First-principles data

Formula	Symmetry	System	Functional	Result	experiment
orthorhombic Sr₂Sn	Pnma	-	PBEsol	lowest zone-center optical phonon frequency (negative if imaginary) 50.20 cm-1; directionally averaged linear coefficient of thermal expansion (CTE) at room temperature 15.54 ×10⁻⁶ K⁻¹; Grüneisen coefficient at a temperature of 300 K 1.005; C_p at room temperature 74.55 J/(mol K); standard entropy at 298.15 K 142.77 J/(mol K)	-
trigonal Li₅Pd₄Zn₂Ga₇	P3̄m1	-	a learned potential, quasi-harmonic to first order, at constant pressure, on a structure that the potential relaxed and DFT didn't	molar heat capacity C_p at room temperature using a machine-learning force field 428 J/(mol K)	-
orthorhombic dicalcium silicate (Ca₂SiO₄)	Pna2₁	-	a learned potential, harmonic, on a structure that the potential relaxed and DFT didn't	upper-to-lower edge frequency ratio of the lowest phonon band gap (machine-learning potential, 1 if no gap) 1.08; ZPE (MLIP) 77.3 meV/atom; harmonic lattice entropy at 298 K from ML force field phonons 125.3 J/(mol K)	Ca2SiO4 (phase not stated): standard entropy = 128 J/(mol K) (298 K)
tetragonal ordered Sr₀.₅Ca₀.₅PbTe₂	P4/mmm	-	r2SCAN, quasi-harmonic to first order, at constant pressure	heat capacity at constant pressure at room temperature (r2SCAN) 102.4 J/(mol K)	-
trigonal dihafnium nitride (Hf₂N)	P3̄m1	-	PET-OMAD, quasi-harmonic to first order, at constant pressure (on a structure that the potential relaxed and DFT didn't)	molar heat capacity C_p at room temperature using a machine-learning force field 64.8 J/(mol K)	-
NaCl-type sodium bromide (NaBr)	-	-	PBE	directionally averaged linear coefficient of thermal expansion (CTE) at room temperature 44.34 ×10⁻⁶ K⁻¹; Grüneisen coefficient at a temperature of 300 K 1.760; C_p at room temperature 52.18 J/(mol K); standard entropy at 298.15 K 89.20 J/(mol K)	linear thermal expansion coefficient = 43 10⁻⁶/K (NaCl type), Grüneisen parameter = 1.72 (NaCl structure, 298 K, thermal expansion data), heat capacity = 50.8 J/(mol K) (275.63 K), standard entropy = 86.8 J/(mol K) (298 K)
rhombohedral Ni₂InSbO₆	R3	-	PBEsol, harmonic	vibrational entropy at 298 K (PBEsol) 190 J/(mol K); lowest cell-doubling zone-boundary phonon frequency from PBEsol (imaginary frequencies given as negative) 93 cm-1; PBEsol maximum zone-center phonon frequency without the nonanalytic term 622 cm-1; centroid of the PBEsol phonon density of states 339 cm-1; phonon zero-point energy (ZPE) with the PBEsol functional 63.1 meV/atom; top-to-bottom frequency ratio of the lowest-lying gap in the PBEsol phonon spectrum (1 when there is no gap) 1.02	highest zone-centre phonon = 702 cm⁻¹ (single crystal, 300 K, polarized Raman scattering)
TaO2(ClO2)	P21	temperature: 300	self-consistent phonons (a learned potential corrected by PBEsol, on DFT's structure as the potential relaxed it when warm)	lattice vibrational contribution to the free energy at room temperature within SCPH on a PBEsol-corrected potential 31.6 meV/atom; vibrational entropy at 300 K by SCPH in a potential corrected to PBEsol 133.2 J/(mol K); dynamical stabilization temperature (SCPH, PBEsol-corrected potential) 0.0 K	-
hexagonal titanium diboride (TiB2)	-	-	PET-OMAD-S (machine-learned potential)	directionally averaged linear coefficient of thermal expansion (CTE) at room temperature 5.469 ×10⁻⁶ K⁻¹; Grüneisen coefficient at a temperature of 300 K 1.348; C_p at room temperature 44.40 J/(mol K); standard entropy at 298.15 K 27.672 J/(mol K)	linear thermal expansion coefficient = 8.1 10⁻⁶/K (AlB2 type), heat capacity = 10.57 cal/(mol K) (293 K), standard entropy = 28.5 J/(mol K) (hexagonal, 298 K)
trigonal ordered Hg₀.₅Zn₀.₅S	P3m1	-	PET-OMAD-S (machine-learned potential)	standard entropy at 298.15 K 74.14 J/(mol K)	-
rhombohedral ScTiN₂	R3̄m	-	PBEsol, harmonic, at constant volume	vibrational heat capacity at 298 K from PBEsol harmonic phonon calculations 73.2 J/(mol K)	-
D022 tantalum trialuminide (TaAl3)	-	-	PBEsol	lowest zone-center optical phonon frequency (negative if imaginary) 162.8 cm-1; directionally averaged linear coefficient of thermal expansion (CTE) at room temperature 8.772 ×10⁻⁶ K⁻¹; CTE perpendicular to c at room temperature 8.403 ×10⁻⁶ K⁻¹; CTE ∥ c at room temperature 9.511 ×10⁻⁶ K⁻¹; Grüneisen coefficient at a temperature of 300 K 1.561; C_p at room temperature 89.28 J/(mol K)	linear thermal expansion coefficient = 11.7 10⁻⁶/K
rock-salt potassium fluoride (KF)	-	-	PBEsol	directionally averaged linear coefficient of thermal expansion (CTE) at room temperature 32.64 ×10⁻⁶ K⁻¹; Grüneisen coefficient at a temperature of 300 K 1.585; C_p at room temperature 49.40 J/(mol K); standard entropy at 298.15 K 66.48 J/(mol K)	linear thermal expansion coefficient = 31 10⁻⁶/K (rock-salt), Grüneisen parameter = 1.48 (expansion), heat capacity = 49 J/(mol K) (300 K), standard entropy = 66.57 J/(mol K) (298 K)
rhombohedral PbGeTe₂	R3̄m	temperature: 300	PET-OMAD, anharmonic (SCPH), at 300 K (on a structure that the potential relaxed and DFT didn't)	mean atomic volume at room temperature by SCPH with a machine-learned force field (MLFF) 29.97 Å3/atom; lattice vibrational entropy at room temperature (SCPH, ML force field) 200.8 J/(mol K)	-
LiRhGe	P4/nmm	-	PBEsol, quasi-harmonic to first order, at constant pressure	heat capacity at constant pressure at 300 K by PBEsol 69.6 J/(mol K)	-
tetragonal RaCd₂As₂	I4/mmm	-	PBEsol, harmonic, at constant volume	vibrational heat capacity at 298 K from PBEsol harmonic phonon calculations 122.0 J/(mol K)	-
orthorhombic indium(I) iodide (InI)	Cmcm	at 1 gigapascals	PBEsol	lowest zone-center optical phonon frequency (negative if imaginary) 23.37 cm-1; directionally averaged linear coefficient of thermal expansion (CTE) at room temperature 30.23 ×10⁻⁶ K⁻¹; Grüneisen coefficient at a temperature of 300 K 1.970; C_p at room temperature 52.12 J/(mol K); standard entropy at 298.15 K 112.90 J/(mol K)	InI (Cmcm) at ambient pressure: linear thermal expansion coefficient = 72 10⁻⁶/K (along c, 295 K, room-temperature value quoted from Sidorov et al.), heat capacity = 12.394 cal/(mol K) (298 K), standard entropy = 130 J/(mol K) (298 K)
tetragonal V₈O	P4₂/mnm	-	a learned potential, quasi-harmonic to first order, at constant pressure, on a structure that the potential relaxed and DFT didn't	molar heat capacity C_p at room temperature using a machine-learning force field 197.1 J/(mol K)	-
NbTc	Pm-3m	-	r2SCAN, harmonic, at constant volume	harmonic heat capacity at 298 K by r2SCAN 46.2 J/(mol K)	-
trigonal YScAlN₃	P3m1	-	PET-OMAD-S (machine-learned potential)	standard entropy at 298.15 K 100.68 J/(mol K)	-
cubic Sc₃TiN₄	Pm3̄m	-	PET-OMAD-S (machine-learned potential)	directionally averaged linear coefficient of thermal expansion (CTE) at room temperature 7.421 ×10⁻⁶ K⁻¹; Grüneisen coefficient at a temperature of 300 K 1.810; C_p at room temperature 148.40 J/(mol K); standard entropy at 298.15 K 114.00 J/(mol K)	-
Ba4BiNTe	I4mm	element: Ba	PBEsol, harmonic, at constant volume	vibrational heat capacity at 298 K from PBEsol harmonic phonon calculations 168.7 J/(mol K)	-
orthorhombic Y₂In₃N₅	Cmc2₁	-	PET-MAD, harmonic (on a structure that the potential relaxed and DFT didn't)	upper-to-lower edge frequency ratio of the lowest phonon band gap (machine-learning potential, 1 if no gap) 1.5; ZPE (MLIP) 59.2 meV/atom; harmonic lattice entropy at 298 K from ML force field phonons 228 J/(mol K); constant-volume heat capacity C_V at 298 K (MLIP, harmonic approximation) 199 J/(mol K)	-
tetragonal NdZnSbO	P4/nmm	-	PBEsol, harmonic, at constant volume	vibrational heat capacity at 298 K from PBEsol harmonic phonon calculations 91.6 J/(mol K)	-